DFT results

Task: estimate the r2SCAN+rVV10 result for manganese beryllium phosphide (MnBe$_{2}$P$_{2}$) in P$\bar{4}$m2, tetragonal.
Answer: calculated density 2.97 g/cm^3, ΔE vs. competing phases 37 meV per atom and cohesive energy 4.04 eV/atom

Task: estimate the r2SCAN result for a neutral interstitial F atom in potassium tantalum niobium oxide (K$_{3}$Ta$_{2}$NbO$_{9}$) in P4/mmm, tetragonal (cell size N$_{atoms}$ = 30).
Answer: computed widest gap in the density of states around E$_{F}$ 1.942 eV and computed E$_{LUMO}$ − E$_{HOMO}$ 1.942 eV

Task: estimate the r2SCAN result for Y$_{4}$BCF$_{4}$ in P$\bar{3}$m1, trigonal.
Answer: calculated density 4.94 g/cm^3, ΔE vs. competing phases 82 meV per atom, cohesive energy 5.94 eV/atom and density of states at the Fermi energy 0.17 per eV per atom

Task: estimate the PBEsol result for intermetallic YMgAl in F$\bar{4}$3m, cubic.
Answer: ΔE$_{f}$ -0.09 eV/atom

Q: What does PBE give for Ta$_{3}$GeSi$_{5}$ in Cm, monoclinic?
A: The calculated density is 9.288 g/cm^3, the average nearest-neighbor distance is 2.693 Å, the unit-cell edge length a is 8.898 Å, the b lattice parameter is 3.300 Å, the length of lattice vector c is 9.911 Å and the β angle of the conventional unit cell is 111.8 °.

Q: What does r2SCAN+rVV10 give for lithium tetrachloroaluminate in P2/c, monoclinic?
A: The ΔE vs. competing phases is 50 meV per atom.

Q: What does r2SCAN+D4 give for molybdenum oxytetrafluoride in I4, tetragonal?
A: The net spin moment is 0.00 μB per atom.

Q: What does r2SCAN+rVV10 give for Ge$_{2}$TeBr$_{2}$ in R$\bar{3}$m, rhombohedral?
A: The mean atomic volume is 28.1 Å^3/atom.

Q: What does r2SCAN give for intermetallic LuAgSn in P$\bar{6}$2m, hexagonal?
A: The net spin moment is 0.00 μB per atom.

Q: What does PBEsol give for boron phosphide in P6$_{3}$/mmc, hexagonal (remark: without LO-TO splitting)?
A: The maximum zone-center phonon frequency (no LO-TO splitting) is 398 cm-1.
Measurements on BP (zinc blende, F-43m) find a highest zone-centre phonon of 794 cm⁻¹ (300 K, Raman scattering).

Q: What does PBEsol give for antifluorite Na2Se in Fm-3m?
A: The unit-cell edge length a is 6.760 Å, the calculated density is 2.687 g/cm^3, the average nearest-neighbor distance is 2.927 Å, the shortest Na–neighbor distance in the first coordination shell is 2.927 Å and the longest center-to-vertex distance in the Na coordination polyhedron is 2.927 Å.
In the lab, Na2Se (Fm-3m) shows a = 6.81 Å (fluorite, X-ray diffraction) and a density of 2.625 g/cm³ (C1).

Task: estimate the r2SCAN result for CaIrSn2 in Cmcm.
Answer: mean atomic volume 22.2 Å^3/atom

Task: estimate the HSE06 result for sodium calcium tantalum sulfide (NaCa$_{4}$Ta$_{3}$S$_{12}$) in I$\bar{4}$2d, tetragonal.
Answer: computed lowest direct bandgap 3.31 eV

Task: estimate the PBE+D3(BJ) result for a sheet of HfSSe in P3m1 (1 layer).
Answer: cleaving energy 0.41 J/m2

Task: estimate the PBEsol result for intermetallic CoNiCu$_{2}$ in Imm2, orthorhombic (ε_[001] = -1.5%, uniaxial).
Answer: mean atomic volume 10.9 Å^3/atom

Q: What does a learned potential, which relaxed it where DFT didn't give for Pb$_{2}$CuO$_{2}$I in C2/m, monoclinic?
A: The MLIP-optimized volume is 22.76 Å^3/atom, the formation energy E$_{f}$ from a purely MLIP-based relaxation is -0.875 eV/atom and the ΔE$_{hull}$ from MLFF-only structural relaxation is 22 meV per atom.

Task: estimate the r2SCAN result for hexagonal dinickel silicide.
Answer: calculated density 7.56 g/cm^3, ΔE vs. competing phases 50 meV per atom, cohesive energy 5.14 eV/atom and density of states at the Fermi energy 0.56 per eV per atom
In experiments on Ni2Si (P63/mmc), the density is 7.91 g/cm³ (θ, hexagonal, high-temperature).

Task: estimate the r2SCAN+rVV10 result for lithium tin tantalum sulfide (LiSnTa$_{2}$S$_{4}$) in R$\bar{3}$m, rhombohedral.
Answer: mean atomic volume 18.2 Å^3/atom

Task: estimate the r2SCAN result for NaBe2H5 in P321.
Answer: ΔE$_{f}$ -0.19 eV/atom

Q: What does HSE06 give for CaPbO2 in C2/c?
A: The computed lowest direct bandgap is 1.96 eV.

Task: estimate the r2SCAN result for thallium barium silver oxide (Tl$_{2}$Ba$_{2}$AgO$_{6}$) in I4/mmm, tetragonal.
Answer: minimum plasma energy over polarizations 0.21 eV, integrated solar absorptance A$_{sol}$ of an optically flat surface 73 % and daylight transmittance at a film thickness of 200 nm 22 %

Task: estimate the r2SCAN result for mercuric fluoride in P4$_{2}$/mnm, tetragonal.
Answer: computed energy band gap 1.66 eV

Task: estimate the r2SCAN+rVV10 result for cesium strontium calcium bromide (Cs$_{2}$SrCaBr$_{6}$) in C2/m, monoclinic.
Answer: calculated density 3.98 g/cm^3, ΔE vs. competing phases 14 meV per atom and cohesive energy 3.73 eV/atom

Q: What does r2SCAN give for calcium mercury iodide (Ca$_{3}$Hg$_{2}$I$_{6}$) in R$\bar{3}$m, rhombohedral?
A: The minimum energy separation to the next conduction band for states near the CBM is 0.13 eV, the minimum splitting between the top two valence bands near the VBM is 1.36 eV and the avg. in-plane m$_{h}$* from r2SCAN is 5.39 mₑ.

Q: What does r2SCAN+D4 give for bismuth oxyiodate in Pca2$_{1}$, orthorhombic?
A: The net spin moment is 0.00 μB per atom.

Q: What does r2SCAN+U+rVV10 give for zinc manganese fluoride (ZnMnF$_{4}$) in I4$_{1}$md, tetragonal?
A: The mean atomic volume is 12.2 Å^3/atom.

Task: estimate the LDA result for magnesium lead selenide (Mg$_{3}$PbSe$_{4}$) in Pm$\bar{3}$m, cubic.
Answer: average DOS within approximately ±0.4 eV of the Fermi level 0.058 states/eV per atom, polycrystalline shear modulus in the Voigt-Reuss-Hill approximation 37.98 GPa, Young's modulus E in the Hill approximation 95.14 GPa, Γ-point frequency of the computational cell's topmost phonon branch 171.8 cm-1, mixing enthalpy with respect to Fm$\bar{3}$m PbSe and Fm$\bar{3}$m MgSe 110.5 meV per atom and Poisson's ratio (Hill) 0.253

Q: What does PBEsol give for intermetallic DyMg$_{5}$CuAg$_{3}$ in R3m, rhombohedral?
A: The PBEsol orientation-averaged coefficient of linear thermal expansion α at 300 K in the full quasiharmonic approximation is 23.3 ×10⁻⁶ K⁻¹, the proportion of the expansion from γ > 0 modes offset by γ < 0 modes at 300 K in PBEsol is 0.0 % and the PBEsol thermal expansion mismatch with 21 × 10⁻⁶/K (average linear coefficient at 300 K) is 0.4 ×10⁻⁶ K⁻¹.

Task: estimate the r2SCAN result for lithium yttrium copper germanide (Li$_{2}$Y$_{3}$CuGe$_{3}$) in Amm2, orthorhombic.
Answer: bulk modulus B 72 GPa

Q: What does HSE06 give for Sn(OH)Br in C2/m, monoclinic?
A: The computed lowest direct bandgap is 2.84 eV.

Task: estimate the r2SCAN result for L12 ScGa$_{3}$.
Answer: computed energy band gap 0.00 eV
Experimentally, it has a band gap of 0 eV (a metal, no gap).

Task: estimate the PBEsol result for Li2RhGa in F-43m.
Answer: intrinsic (phonon-limited) resistivity along the easy transport direction at 300 K 7.90 micro-ohm cm, electrical resistivity anisotropy ratio (max/min) 1.00, electron-phonon resistivity at 77 K in the Ziman approximation 1.24 micro-ohm cm, temperature coefficient of the phonon-limited resistivity at 300 K 0.38 % per K, τ$_{Drude}$(300 K) 14.4 fs and Drude plasma frequency ω$_{p}$ from PBEsol 6.56 eV